{"formula": "Zr3BeO", "sg": "Cmcm", "xc": "r2SCAN meta-GGA", "theoretical band-gap energy [eV]": 0.00}
{"formula": "TiV3(PO4)6", "sg": "R3", "xc": "r2SCAN+U", "theoretical band-gap energy [eV]": 0.73}
{"formula": "BaTa2V2O11", "sg": "R-3m", "measured": "band gap = 2.36 eV (powder, UV-vis diffuse reflectance)", "xc": "HSE06 hybrid DFT", "theoretical band-gap energy [eV]": 4.11}
{"formula": "Sr2Mg2As3", "sg": "C2/m", "xc": "HSE06 hybrid DFT", "theoretical band-gap energy [eV]": 1.00}
{"formula": "Mg2Mn3O8", "sg": "C2/m", "xc": "HSE06 hybrid DFT", "theoretical band-gap energy [eV]": 3.78}
{"formula": "TlICl", "sg": "I4/mmm", "xc": "HSE06 hybrid DFT", "theoretical band-gap energy [eV]": 2.45}
{"formula": "RbK3Ag2Bi2", "sg": "Pm", "xc": "HSE06 hybrid DFT", "theoretical band-gap energy [eV]": 1.35}
{"formula": "LiVO2F2", "sg": "P21/m", "xc": "HSE06 hybrid DFT", "theoretical band-gap energy [eV]": 3.53}